According to optB88-vdW, TiIr3 (Pm-3m) (on the lattice of TiNi3) has a lowest optical phonon at the zone centre (negative if imaginary) of 197.5 cm⁻¹. At the DFT-r2SCAN level, ZnGa₇ (Fm-3m) shows an elastic constant (C11) of 66.0 GPa, an elastic constant (C12) of 57.5 GPa and an elastic constant (C44) of 7.5 GPa. At the r2SCAN+rVV10 with HSE06 band edges level, hydrogen in an interstitial position in K₃Ag₃As₂ (R-3m) (in the growth limit that most favours this defect) shows a formation energy with Fermi level in mid gap of 1.41 eV. Experimentally, NaFeW2O8 (P2/c) has an ordered moment of 4.5 μB (single crystal, for Fe, 1.6 K, single-crystal neutron diffraction). According to r2SCAN+U, NaFeW₂O₈ (P2/c) has a largest spin moment within a sphere of 3.96 μB. At the r2SCAN + spin-orbit coupling level, valence-band holes in K₃AuO (Pm-3m) (remark: The undoped crystal's own electrons and holes change the coefficient by 10 μV/K or more up to 10¹⁹ per cm³ at 600 K and up to 10²⁰ at 900 K, and the second set's often at heavier doping and lower temperature too. Those values, of which some even have their sign reversed, hang on the gap, and on giving electrons and holes the same relaxation time. r2SCAN usually makes a gap too narrow. HSE06 gives these bands a gap of 1.39 eV) shows a Seebeck coefficient at 900 K (doping 1e+18 per cm³) of -238 μV/K, a Seebeck coefficient at 900 K (doping 1e+19 per cm³) of -112 μV/K, a Seebeck coefficient at 900 K (doping 1e+20 per cm³) of 420 μV/K and a Seebeck coefficient at 900 K (doping 1e+21 per cm³) of 284 μV/K. According to DFT-r2SCAN, ZrTlAl2 (P4/mmm) has a density of states within about 0.2 eV of the Fermi level of 0.522 states/eV per atom, a shear modulus (Hill average) of 31.37 GPa, a Young's modulus (Hill average) of 84.47 GPa, an elastic constant C11 of 124.4 GPa, an elastic constant C12 of 102.2 GPa and an elastic constant C13 of 58.22 GPa. At the DFT-HSE06 level, C₈H₆O₄S₂W (P-1) shows a calculated least direct gap of 2.53 eV, a calculated band gap with spin-orbit coupling of 2.53 eV and a calculated least direct gap with spin-orbit coupling of 2.53 eV. At the DFT-HSE06 level, MnSb₂F₁₂ (P-1) shows a calculated band gap of 4.6 eV. According to DFT-r2SCAN, L12 Cu₃Al (Pm-3m) (600 K) has a median free path (heat carriers) of 7.6 nm, a median speed (heat carriers) of 2.9 km/s and a median lifetime (heat carriers) of 2.5 ps. According to DFT-r2SCAN, Ba₄CuNiTi₂O₁₂ (C2/m) has a bulk modulus of 124 GPa. According to r2SCAN+rVV10, VSbTe₄ (C2/m) has a resistivity times mean free path along worst axis of 65.5 ×10⁻¹⁶ Ω m² and a spin polarisation of current of -37 %. According to rev-vdW-DF2, WOF₄ (P-1) has a lattice constant a of 5.119 Å, a lattice constant b of 8.693 Å, a lattice constant c of 8.722 Å, a cell angle α of 112.39 degrees, a cell angle β of 93.45 degrees and a cell angle γ of 93.61 degrees. According to DFT-PBEsol, Ga₃Al₂N₂P₃ (I-4m2) has a lowest optical phonon at the zone centre (negative if imaginary) of 81.01 cm⁻¹. At the DFT-r2SCAN level, Cu3Au-type Mg₃In shows a mean Bader basin volume (Mg) of 11.0 Å³ and a mean Bader basin volume (In) of 56.0 Å³. At the DFT-r2SCAN level, Ag₂CuGaF₆ (C2/m) shows a lowest optical phonon at the zone centre (negative if imaginary) of 24.44 cm⁻¹. At the r2SCAN+U level, Fe₃(SO₄)₄·2H₂O (P2₁/c) shows an energy of formation of -1.5 eV/atom.